- Pd2AlSn4 in R-3m: DFT (r2SCAN) electronic DOS at the Fermi energy 0.36 per eV per atom
- (100)-oriented Sc2Ga3AlN6 surface in C2/m, 9.1 Å film: r2SCAN+SOC surface ionization potential 4.36 eV
- LaErO3 in Pnma, at 300 K: DFT (r2SCAN) κph 2.3 W m⁻¹ K⁻¹, lattice thermal conductivity without isotope scattering 2.3 W m⁻¹ K⁻¹, lattice thermal conductivity κL for 100 nm grains 1.8 W m⁻¹ K⁻¹, lattice thermal diffusivity αL 0.98 mm²/s, isochoric volumetric heat capacity 2.34 MJ/(m³ K), heat-capacity-weighted anharmonic linewidth-to-frequency ratio in percent 5.2
- SrMoO4 in P21/c, interstitial hydrogen atom: hybrid DFT (HSE06) charge-state transition level (0/1+) referenced to the VBM 4.26 eV, donor ionization energy (0/1+) 1.48 eV, acceptor ionization energy (1-/0) 4.96 eV, charge-state transition level (1-/0) under the CBM 0.78 eV
- MgZn2-type ThTc2: DFT (r2SCAN) N_6d(EF) of Th in states/(eV·Th atom) 0.28, N_5f(EF) of Th in states/(eV·Th atom) 0.19, N_4d(EF) of Tc in states/(eV·Tc atom) 0.75
- TaCo2 in Fd-3m, at 12 GPa: DFT-PBEsol cell length a 6.554 Å, ρ_calc 14.10 g/cm³, mean nearest-neighbor separation 2.451 Å, d_min(Ta–first shell) 2.717 Å, maximum distance from Ta to its first-shell neighbors 2.838 Å, ΔV/V0 -3.967 % [experiment: TaCo2 (C15, Fd-3m) at ambient pressure: a = 6.761 Å (298 K); TaCo2 (α, MgZn2 type, P63/mmc) at ambient pressure: density 12.73 g/cm³ (X-ray density, X-ray diffraction)]
- CrMoSe4 in P-6m2, at 600 K: r2SCAN+rVV10 cubic anharmonicity of the forces at classical thermal amplitudes as a percentage of the harmonic term 20, percent of heat-carrying phonon scattering due to four-phonon processes 9, Wigner coherence term as a percentage of total κL 0.00
- Ca5Mg3 in I4/mcm: DFT (r2SCAN) absorptive part of the interband relative permittivity at 3 eV 1.6, absorptive part of the interband relative permittivity at 5 eV 3.1
- NaTlTiCl6 in P312: r2SCAN+rVV10 average electron effective mass 4.00 m_e
- sulvanite-type Cu3NbS4, negative charge carriers (e⁻): HSE06+SOC S at carrier concentration 1e+18 cm⁻³ and T = 900 K -748 μV K⁻¹, S at carrier concentration 1e+19 cm⁻³ and T = 900 K -550 μV K⁻¹, S at carrier concentration 1e+20 cm⁻³ and T = 900 K -352 μV K⁻¹, S at carrier concentration 1e+21 cm⁻³ and T = 900 K -162 μV K⁻¹
- amorphous Ge0.32Sb0.16Te0.21Se0.31: r2SCAN+rVV10 (remark: a learned potential made the glass; this method failed its lab check; its conductivities tend to be low) Allen–Feldman κ at 600 K 0.171 W m⁻¹ K⁻¹
- C4H6ClLiN2 in Pca21: r2SCAN+rVV10 carbon 2p occupation number per atom 2.7, occupied C 2p band center relative to the valence band maximum -4.87 eV, nitrogen 2p occupation number per atom 3.6, occupied N 2p band center relative to the valence band maximum -3.25 eV, hydrogen 1s occupation number per atom 0.6, occupied H 1s band center relative to the valence band maximum -5.10 eV
- TlZnPdF6 in Imma: r2SCAN shifted to the HSE06 gap calculated blueshift of the absorption onset from the bandgap 0.47 eV, direct optical absorption onset E_onset at 10 μm⁻¹ 3.20 eV, absorption coefficient at 589 nm from direct transitions 0.00 per μm, theoretical maximum power conversion efficiency of a 0.5 μm thick solar cell from direct absorption 3.6 %
- NaAuHfO3 in Cm: DFT (r2SCAN) ρ_calc 8.84 g/cm³, E_hull (compound itself excluded from the hull) 128 meV atom⁻¹, E_coh 5.52 eV/atom
- ScRh2IrB in P4/mmm: DFT (r2SCAN) K0 228 GPa
- Bi2OS2 in Cmc21: DFT (r2SCAN) (remark: signs depend on the cell's orientation) piezoelectric tensor component e15 -1.06 C m⁻², piezoelectric tensor component e24 0.59 C m⁻², piezoelectric tensor component e31 -0.78 C m⁻², piezoelectric tensor component e32 0.10 C m⁻², piezoelectric tensor component e33 -1.33 C m⁻²
- Na4Sc3MoO8 in R-3m: r2SCAN+U energy above the hull (EAH) 0.0 meV atom⁻¹, ρ_calc 4.01 g/cm³
- CoIr3 in Cmmm: DFT (r2SCAN) E_form 0.02 eV/atom
- Na3Ca3GaSb4 in P63mc: r2SCAN+rVV10 energy above the hull (EAH) 0.0 meV atom⁻¹, E_coh 3.06 eV/atom, ρ_calc 3.81 g/cm³, E_form (SOC) -0.850 eV/atom
- SiBr4 in I-42m: rVV10 cell volume per atom 32.7 Å3/atom [experiment: SiBr4 (P21/c): volume 33.91 Å³/atom (147 K, diffraction)]
- BaSr2Cr2O8 in C2: r2SCAN+U TC 19 K, molecular-field ordering temperature 45 K, Weiss temperature 45 K, spin-wave bandwidth 43 meV, magnon stiffness constant D 44 meV Å², micromagnetic exchange constant 0.19 pJ/m
- SrGa2.5Al1.5O7 in C2/c, substitutionally disordered alloy: DFT (r2SCAN) mean Ga–O NN distance 1.84 Å, mean Al–O NN distance 1.77 Å
- h-BN-type MgO, at 8 GPa: DFT-PBEsol wavenumber of the lowest-lying optical phonon at the Brillouin zone centre (negative if imaginary) 296.8 cm^-1, orientation-averaged phonon thermal conductivity at room temperature 96.17 W m⁻¹ K⁻¹, phonon thermal conductivity perpendicular to the c-axis at room temperature 67.09 W m⁻¹ K⁻¹, κph ∥ c at room temperature 154.3 W m⁻¹ K⁻¹, lattice thermal conductivity (κxx + κyy + κzz)/3 at room temperature with one isotope per element 104.6 W m⁻¹ K⁻¹ [experiment: MgO (Fm-3m) at ambient pressure: thermal conductivity 36 W/(m K) (filler material), thermal conductivity 60 W/(m K) (295 K)]
- CsY2TlS4 in P-6m2, on the lattice of CsY2TlSe4: MACE-MPA-0 (machine-learned potential) wavenumber of the lowest-lying optical phonon at the Brillouin zone centre (negative if imaginary) 16.61 cm^-1